Computed values

HSE06 run on CuFeO₃ (copper iron oxide) (space group No. 148) finished: computed bandgap energy = 1.73 eV
DD-RSH-CAM run on KLi2F3 (space group Immm) finished: computed bandgap energy = 13.88 eV
r2SCAN run on intermetallic Sc₄AgIn₃ (space group No. 123) finished: computed bandgap energy = 0.00 eV
HSE06+D3(BJ) run on CH₇P₇S₄ (space group No. 7) finished: computed bandgap energy = 1.62 eV
PBEsol run on intermetallic Ni₃AgAl₄ (space group No. 123), (110) surface, 6.1 Å film finished: computed bandgap energy = 0.00 eV
r2SCAN run on Ba₃YTi₂O₉ (barium yttrium titanium oxide) (space group No. 164) finished: computed bandgap energy = 0.00 eV
HSE06 run on AgBiF₄ (silver bismuth fluoride) (space group No. 109), (110) surface, 10.8 Å film finished: computed bandgap energy = 4.69 eV
HSE06 run on Cs₂AgP₂O₇ (space group No. 9) finished: computed bandgap energy = 2.14 eV
HSE06 run on Cs₃Al₂P₃ (cesium aluminum phosphide) (space group No. 11) finished: computed bandgap energy = 1.94 eV
B3PW91 run on TiNAt (space group No. 59) finished: computed bandgap energy = 0.23 eV
vdW-DF2 run on TlCuSnTe3 (space group P21/m) finished: computed bandgap energy = 0.00 eV
LDA run on La₂InGe (lanthanum indium germanide) (space group No. 38), (010) surface, 13.9 Å film finished: computed bandgap energy = 0.00 eV
r2SCANh run on ZnGaF₅ (zinc gallium fluoride) (space group No. 71) finished: computed bandgap energy = 5.95 eV
PBEsol+DMFT run on intermetallic NiSn (space group No. 59) finished: computed bandgap energy = 0.00 eV
mBEEF run on Hf₄S₄Se₃Te (space group No. 156) finished: computed bandgap energy = 0.00 eV
HSE06 run on CdFeI₄ (cadmium iron iodide) (space group No. 82) finished: computed bandgap energy = 3.13 eV
r2SCAN run on lithium metaaluminate (space group No. 141) finished: computed bandgap energy = 7.12 eV
GW (G0W0 from r2SCAN) run on Al2CO (space group R-3m) finished: computed bandgap energy = 2.19 eV
PBEsol run on ZnHfSiO5 (space group C2/c) finished: computed bandgap energy = 3.67 eV
r2SCAN run on ZrTiPt₂Si₂ (zirconium titanium platinum silicide) (space group No. 115), -1.6% biaxial strain in the (100) plane finished: computed bandgap energy = 1.12 eV
HSE06 run on Cr3Ti3Nb2O16 (space group P1) finished: computed bandgap energy = 1.94 eV
r2SCAN+rVV10 run on Ca₃SbP (space group No. 59) finished: computed bandgap energy = 1.03 eV
r2SCAN+U run on spinel MnIn₂O₄ finished: computed bandgap energy = 1.51 eV
PBEsol-1/2 run on lanthanum copper oxyselenide (space group No. 129), on the r2SCAN structure finished: computed bandgap energy = 2.67 eV [lab value: band gap 2.82 eV]
HSE06 with spin-orbit coupling run on B1 rubidium chloride, on the r2SCAN+rVV10 structure finished: computed bandgap energy = 6.30 eV [lab value: band gap 8.2 eV (NaCl type)]
r2SCAN run on Sc3Rh (space group Pnma) finished: computed bandgap energy = 0.00 eV [lab value: Sc3Rh (phase not stated): band gap 0 eV (a metal, no gap)]
AM05 run on CaMgPH (space group No. 166) finished: computed bandgap energy = 1.13 eV
HSE06 run on SrErCuTe₃ (strontium erbium copper telluride) (space group No. 63) (remark: 4f levels left out) finished: computed bandgap energy = 1.21 eV
HSEsol run on Sn₂PtTe₆ (tin platinum telluride) (space group No. 164), -3.6% biaxial strain in the (10-10) plane finished: computed bandgap energy = 0.00 eV
HSE06 run on Hf2InN (space group P63/mmc) finished: computed bandgap energy = 0.00 eV
HSE06 run on MgZn2In2Se6 (space group P1), +1% biaxial strain in the (100) plane finished: computed bandgap energy = 1.93 eV
PBEsol run on intermetallic V₆WFe (space group No. 38) finished: computed bandgap energy = 0.00 eV